DFT results

Formula; Space group; Case; Theory; Remark; Volume [Å³/atom]; lab value
tetragonal Co1 Cu1; P4/nmm, No. 129; at a pressure of 10 GPa; MEAM (force field); -; 11; -
monoclinic Ni1 Pu1 Rb1 Se3; P21/m, No. 11; -; r²SCAN+rVV10; -; 29; -
monoclinic Cr1 O4 Zn1; P21/c, No. 14; -; r2SCAN; -; 13; -
CsCl-type MnHg; Pm-3m, No. 221; -; r2SCAN; -; 18; volume = 18.38 Å³/atom (diffraction)
orthorhombic Ce1 Er1 Te3; Cmcm, No. 63; -; r²SCAN+rVV10; -; 33; -
orthorhombic Co1 La1 Y1; Immm, No. 71; at a pressure of 8 GPa; r2SCAN; -; 23; -
ytterbium iron garnet (Yb3Fe5O12); -; -; r²SCAN+U; -; 12; -
Sn3S5Se; P31m; -1.5% biaxial strain in the (0001) plane; rVV10; -; 24; -
tetragonal In5 Ni1 Zr2; P42/mnm, No. 136; -; r2SCAN; -; 21; -
tetragonal Cr1 Ga2 Ti5; P-4m2, No. 115; -; r2SCAN; -; 16; -
rhombohedral F9 K1 Ni2 Ra2; R3m, No. 160; -; r²SCAN+U; -; 15; -
monoclinic Co1 Pd2 Se4; C2/m, No. 12; -; r2SCAN; -; 18; -
tetragonal Co1 Ir4 Ni2 Pt1; P-4m2, No. 115; SL with (m, n) = (2, 2); r2SCAN; -; 13; -
Pb5SSe4; C2/m; -; LDA; -; 27; -
rhombohedral As4 Cd1 In4 Se1; R3m, No. 160; -; r²SCAN+rVV10; -; 28; -
rhombohedral Cd2 Mg1 S4 Zn1; R3m, No. 160; -; PBEsol; -; 23; -
orthorhombic La2 Ni9 Zn1; Cmmm, No. 65; -; r2SCAN; -; 14; -
rhombohedral F6 Sr1 Ti1; R-3m, No. 166; -0.75% biaxial strain parallel to (0001); SOGGA; -; 13; -
monoclinic Li2 S4 Sc1 Y1; P2/m, No. 10; -; PBEsol; -; 18; -
orthorhombic N6 Sr7 Zr1; Pbcn, No. 60; -; r2SCAN; -; 20; -
trigonal Al3 As1 N1 P1; P3m1, No. 156; at a pressure of 16 GPa; WC; -; 15; -
hexagonal Pd2Si; -; -; AM05; -; 14; volume = 13.94 Å³/atom (diffraction)
orthorhombic Ag2 Hg1 Pb1 S2 Te2; Fmm2, No. 42; -; HSE06; -; 30; -
trigonal Bi2 K3 O9 Pa1; P-3m1, No. 164; -; r2SCAN; -; 15; -
tetragonal Ag1 Ga4 La5; P4/mmm, No. 123; -; r2SCAN; -; 27; -
monoclinic Al1 Ga1 S2 Se1; Cm, No. 8; -; vdW-DF2; -; 25; -
rhombohedral N2 Zr3; R-3m, No. 166; uniaxial strain ε = +2.4% along [1-100]; PET-MAD-S 1.6 (machine-learned potential); -; 15; -
Na3Ce2SmS6; C2/m; -; r2SCAN; -; 25; -
TaMnGaC; P-6m2; -; r2SCAN; doubtful; 13; -
monoclinic Br1 Cs1 Hg1 I2; P21/m, No. 11; -; r2SCAN; -; 47; -
orthorhombic C1 Ca3; Cmme, No. 67; -; PBEsol; -; 27; -
CuZnAlSe3; Cm; -; MACE-MPA-0 (machine-learned potential); -; 23; -